an Ir(110)/KAuO2(001) junction, coincidence cell 4 was studied in r²SCAN+rVV10, where its shortest interfacial contact distance equals 3.12 Å and its interfacial dipole shift equals 3.22 eV. Ni4Pd4H (space group C2/m) was studied in r2SCAN, where its atomic volume equals 12 Å³/atom. Within r2SCAN, cubic PtGeSe (space group #198) is found to have a K_0 of 135 GPa. Within r²SCAN with spin–orbit coupling, negative charge carriers (e⁻) in tetragonal Ge5Te4Se (space group #139) (remark: The undoped crystal's own electrons and holes change the coefficient by 10 μV/K or more up to 10¹⁹ per cm³ at 300 K, up to 10²⁰ at 600 K and up to 10²⁰ at 900 K, and the second set's often at heavier doping and lower temperature too. Those values, of which some even have their sign reversed, hang on the gap, and on giving electrons and holes the same relaxation time. r2SCAN usually makes a gap too narrow. HSE06 gives these bands a gap of 0.25 eV) is found to have a Seebeck coefficient at 900 K and a carrier concentration of 1e+18 cm⁻³ of 77 μV/K, a Seebeck coefficient at 900 K and a carrier concentration of 1e+20 cm⁻³ of -92 μV/K and a Seebeck coefficient at 900 K and a carrier concentration of 1e+21 cm⁻³ of -146 μV/K. Within HSE06, orthorhombic Y2Te3 (yttrium(III) telluride) (space group #70) is found to have a calculated direct band gap of 1.22 eV and a calculated E_g (with SOC) of 0.89 eV. monoclinic Rb2CrO3 (space group #15) was studied in r²SCAN+U, where its number of electrons in occupied 4p states per Rb atom equals 5.9, its occupied Rb 4p band center relative to the valence band maximum equals -11.42 eV, its number of electrons in occupied 3d states per Cr atom equals 4.0, its occupied Cr 3d band center relative to the valence band maximum equals -3.47 eV, its number of electrons in occupied 2p states per O atom equals 5.0 and its occupied O 2p band center relative to the valence band maximum equals -3.41 eV. rhombohedral Nb3ReS8 (space group #160) was studied in HSE06+D3(BJ), where its calculated lowest direct band-gap energy E_dir equals 0.517 eV and its hole effective mass m_h* harmonically averaged over directions equals 0.155 m_e. Within r2SCAN, orthorhombic LaPtZn2Si (space group #44) is found to have a La-site V_zz of -1.69 ×10²¹ V/m², a La quadrupolar coupling constant C_Q (absolute value) of 8.41 MHz, a highest NQR transition frequency for La of 1.80 MHz, a Si-site V_zz of 1.76 ×10²¹ V/m² and a (V_xx − V_yy)/V_zz at the Si site of 0.85. Within PBEsol, Gd2BiO2 (space group I4/mmm) is found to have a net magnetic moment μ of 2.8 Bohr magnetons per atom. A neutral vacant cobalt site (Va_{Co}) in rhombohedral CoCuAl3 (space group #160) (35-atom cell) was studied in PBEsol, where its mean radial shift ⟨Δr⟩ of the defect's first neighbours (negative if inward) equals 0.027 Å and its displacement d_max of the most displaced host atom equals 0.239 Å. Within r2SCAN, rhombohedral MnNi4Al3 (space group #166) is found to have a Mn-site V_zz of -0.29 ×10²¹ V/m², a (V_xx − V_yy)/V_zz at the Mn site of 0.00, a Mn quadrupolar coupling constant C_Q (absolute value) of 2.27 MHz and a highest NQR transition frequency for Mn of 0.682 MHz. Within HSE06+D3, orthorhombic AgGaSe2 (AGSe) (space group #72) is found to have an atomic volume of 24 Å³/atom. As measured, AgGaSe2 (I-42d) has a volume of 24.42 Å³/atom (diffraction).